scandium indium nitride (ScInN₂) (space group R3m) | HSEsol | calculated band gap: 2.3 eV
K₂SO₄ (space group P6₃mc) | HSE06 hybrid DFT | calculated band gap: 6.4 eV
NiRuAsO₆ (space group P312) | r²SCAN+U | calculated band gap: 0.8 eV
3R-CaSi₂ (space group R3̄m) | DFT-LDA | calculated band gap: 0.0 eV [experiment: band gap 0 eV (3-layer polytype, metallic, no gap)]
sodium yttrium sulfide (NaYS₂) (space group R3̄m) | HSE06 hybrid DFT | calculated band gap: 3.2 eV [experiment: NaYS2 (R-3m): band gap 4.01 eV (doped, band edge in photoluminescence excitation)]
BiAlO3 (space group P4mm) | PBE+SOC | calculated band gap: 1.9 eV
Al2PAs (space group R3m), (11-20) surface, 11.8 Å film | r2SCAN meta-GGA | calculated band gap: 1.4 eV
PbReO₄Cl (space group Pmn2₁) | HSE06 hybrid DFT | calculated band gap: 4.4 eV
RbNaMg2H6 (space group Fm-3m) | HSE06 hybrid DFT | calculated band gap: 3.6 eV
sodium zinc sulfide (Na₂ZnS₂) (space group Ibam) | HSE06 hybrid DFT | calculated band gap: 3.6 eV
KVSO₆ (space group P2₁2₁2₁), [100], [010] shear strain component = +3.6% | DFT-LDA | calculated band gap: 1.8 eV
Rb3AsSe4 (space group Pnma) | DD-r²SCANH with spin-orbit coupling | calculated band gap: 3.1 eV
ruthenium selenide (RuSe₂) (space group Pa3̄), under 3 GPa pressure | DFT (PBEsol) | calculated band gap: 0.1 eV [experiment: RuSe2 (Pa-3) at ambient pressure: band gap 0.76 eV (single crystal, optical absorption)]
gold indium oxide (AuInO₂) (space group P4mm), fixed AuGaO₂ cell | PBE+D3(BJ) | calculated band gap: 0.0 eV
RbSb₄F₁₃ (space group I4̄) | HSE06 hybrid DFT | calculated band gap: 6.1 eV
Hf₂AuBe₂ intermetallic (space group P4/mbm) | r2SCAN meta-GGA | calculated band gap: 0.0 eV
MgSiF₆ (space group Imma) | r²SCAN+rVV10 | calculated band gap: 7.7 eV
hafnium titanium nitride (HfTiN₂) (space group P6̄m2), fixed HfZrN₂ cell | DFT (PBE) | calculated band gap: 0.0 eV
Nb₂AlC MAX phase, under 4 GPa pressure | WC | calculated band gap: 0.0 eV [experiment: Nb2AlC (MAX phase, P63/mmc) at ambient pressure: band gap 0 eV (a metal, no gap)]
cubic BaF2 (space group Fm-3m) | GW (G₀W₀@LDA) | calculated band gap: 10.1 eV [experiment: band gap 10.6 eV]
rhombohedral GeTe | DFT-LDA | calculated band gap: 0.3 eV [experiment: optical gap 0.8 eV (crystalline, approximate absorption edge, probably Burstein-shifted above the true gap)]
InBP2 (space group R-3m) | DFT (PBEsol) | calculated band gap: 0.0 eV
potassium lead tantalum oxide (KPb₂Ta₃O₁₀) (space group P4/mmm) | r2SCAN meta-GGA | calculated band gap: 2.4 eV
antifluorite Na₂S, under 3 GPa pressure | HSE06 hybrid DFT | calculated band gap: 3.9 eV